crystal & symmetry & functional & result & measured \\
\hline
RbLiSe & P4/nmm & HSE & theoretical minimum direct band gap 3.45 eV & - \\
PdSeS & P2_12_12_1, orthorhombic & HSE & theoretical minimum direct band gap 1.54 eV & PdSeS (alloy, Pbca): band gap 0.65 eV \\
Na2ZrSe3 & C2/m, monoclinic & r²SCAN & theoretical minimum direct band gap 1.85 eV & - \\
rhombohedral NaAsF6 & R-3, rhombohedral & HSE & theoretical minimum direct band gap 8.35 eV & - \\
LaMgIO6 & P-31c & GGA-PBE & theoretical minimum direct band gap 2.94 eV & - \\
LiCa3Cu2As3 & Amm2 & HSE & theoretical minimum direct band gap 1.05 eV & - \\
NaLiCu2Te2 & P4/nmm, tetragonal & HSE & theoretical minimum direct band gap 1.86 eV; D_calc 5.40 g/cc; energy above the lowest-energy combination of other phases 9 meV per atom & - \\
HgSbO3 & P-31m, trigonal & HSE & theoretical minimum direct band gap 2.14 eV & - \\
NaLiLu2Te4 & R-3m, rhombohedral & HSE & theoretical minimum direct band gap 2.93 eV & - \\
TiVMo2O6 & R3, rhombohedral & r2SCAN+U+rVV10 & theoretical minimum direct band gap 1.01 eV & - \\
CsScSn & P4/nmm, tetragonal & HSE & theoretical minimum direct band gap 1.24 eV & - \\
CsK2CuO2 & I4/mmm, tetragonal & HSE & theoretical minimum direct band gap 3.05 eV & - \\